Formula & Space group & System & Method & Remark & Result & measured \\
\hline
Cs3Pr2PmS6 & C2/m & point defect V_Pr & r2SCAN+rVV10 with HSE06 band edges & further charges may be stable & zero phonon line (electron capture at charge -2) 1.51 eV; relaxation energy (electron capture at charge -2) 0.55 eV; mean phonon energy (electron capture at charge -2) 21 meV; lower bound on the Huang Rhys factor (electron capture at charge -2) 26.3; classical barrier to nonradiative capture (electron capture at charge -2) 0.43 eV; emission peak if radiative (electron capture at charge -2) 0.97 eV & - \\
Cs2NiP2S6 & P21/c & - & r2SCAN+rVV10 and HSE06 & - & electronic permittivity 4.12; ionic permittivity 3.32; refractive index 2.03; birefringence 0.310; reflectance below the gap 0.115; electronic polarisability 34.6 Å³ per formula unit & - \\
ZrTi2Te & Cmcm & - & DFT-r2SCAN & - & elastic constant (C44) 63.0 GPa; elastic constant (C55) 50.7 GPa; elastic constant (C66) 64.2 GPa & - \\
Zn2SiS4 & I-42m & - & DFT-r2SCAN & - & highest phonon frequency 557 cm-1; highest longitudinal phonon frequency at gamma 557 cm-1; mean phonon frequency 254 cm-1; Debye temperature of the mean phonon frequency 487 K; widest phonon gap 76 cm-1; zero point energy 47.2 meV/atom & - \\
Zr2CSb & R-3m & - & DFT-r2SCAN & - & states at the Fermi level 0.51 per eV per atom & - \\
CaWO4 & I41/a & Zr substituting for Ca, 12.5% Zr & DFT-PBEsol & - & net spin moment of the cell 2 μB; largest spin moment on one atom 0.339 μB & - \\
K2SnO2 & P212121 & at T = 300 K & DFT-r2SCAN & - & median free path (heat carriers) 14 nm; median speed (heat carriers) 1.9 km/s; median lifetime (heat carriers) 6.3 ps & - \\
Ga3AlN3As & Pm & in the unit cell of In3AlN3As & DFT-PBEsol & - & lowest optical phonon at the zone centre (negative if imaginary) 86.53 cm⁻¹ & - \\
Ca4MgTe5 & R-3m & (10-110) surface, ending in Ca4MgTe5 over Ca4MgTe5 & r2SCAN+rVV10 & - & outer atoms move out from slab middle (Ca) -0.08 Å; outer atoms move out from slab middle (Mg) -0.30 Å & - \\
Li2Zn3GeP4 & I-42m & - & DFT-r2SCAN & - & shear modulus 54 GPa; Young's modulus 130 GPa & - \\
K2SiAsP & Ima2 & - & DFT-HSE06 & - & lattice constant a 6.231 Å; lattice constant b 13.16 Å; lattice constant c 6.977 Å; density 2.463 g/cm³; mean distance to the nearest neighbour 2.725 Å; shortest distance from As to its first shell of neighbours 2.372 Å & - \\
W3Mn & Fm-3m & - & DFT-HSE06 & - & lowest optical phonon at the zone centre (negative if imaginary) 150.3 cm⁻¹ & - \\
ZrCr2AlC2 & P63/mmc & - & AM05 & - & net moment 0.48 μB/atom & - \\
Cs3RbAs4H4 & P1 & at 2 GPa & DFT-r2SCAN & - & lowest optical phonon at the zone centre (negative if imaginary) 43.20 cm⁻¹ & - \\
TaPt2/6H-SiC(000-1) Schottky contact & - & - & r2SCAN with HSE06 band edges & this method failed its lab check & electron barrier 1.44 eV; hole barrier 1.47 eV & - \\
Hf2MoIn & P4/mmm & - & DFT-r2SCAN & - & shear modulus 60.7 GPa; Young's modulus 158 GPa; Poisson ratio 0.30; density 11.8 g/cm³; hydrostatic bulk modulus 131 GPa; universal anisotropy index 0.21 & - \\
plutonium trifluoride (PuF3) & P63/mmc & under uniaxial strain of +0.8% in the [11-20] direction & DFT-HSE06 & - & computed band gap 3.73 eV & - \\
an amorphous solid of 65.0% TeO2, 15.0% Li2O, 20.0% ZnO by moles & - & - & r2SCAN+rVV10 & a learned potential made the glass & Cahill-Pohl minimum thermal conductivity at 300 K 0.60 W/(m K); Cahill-Pohl minimum thermal conductivity at high temperature 0.63 W/(m K); longitudinal speed of sound 3.23 km/s; transverse speed of sound 1.78 km/s & - \\
Fe4O5 & Cmcm & - & DFT-r2SCAN & - & volume 9.8 Å³/atom & volume 9.94 Å³/atom (diffraction) \\
Ag2BeSiTe4 & I-4 & - & r2SCAN+rVV10 & - & bulk over shear modulus 2.67; longitudinal sound speed 3.71 km/s; transverse sound speed 1.85 km/s; mean sound speed 2.08 km/s; Debye temperature 205 K; minimum lattice thermal conductivity 0.45 W/(m K) & - \\
HfPSe & Immm & - & HISS & - & density of states within about 0.2 eV of the Fermi level 0.102 states/eV per atom & - \\
Mg2AgGa3 & Fmmm & - & DFT-r2SCAN & - & colour CIELAB (L*) 90; colour CIELAB (a*) 3; colour CIELAB (b*) 2; colour CIELAB (C*) 4 & - \\
C20H14O10Zn & P-1 & - & DFT-HSE06 & - & computed band gap 3.50 eV & - \\
TiCo2B4 & Immm & - & DFT-r2SCAN & - & volume 8.0 Å³/atom & - \\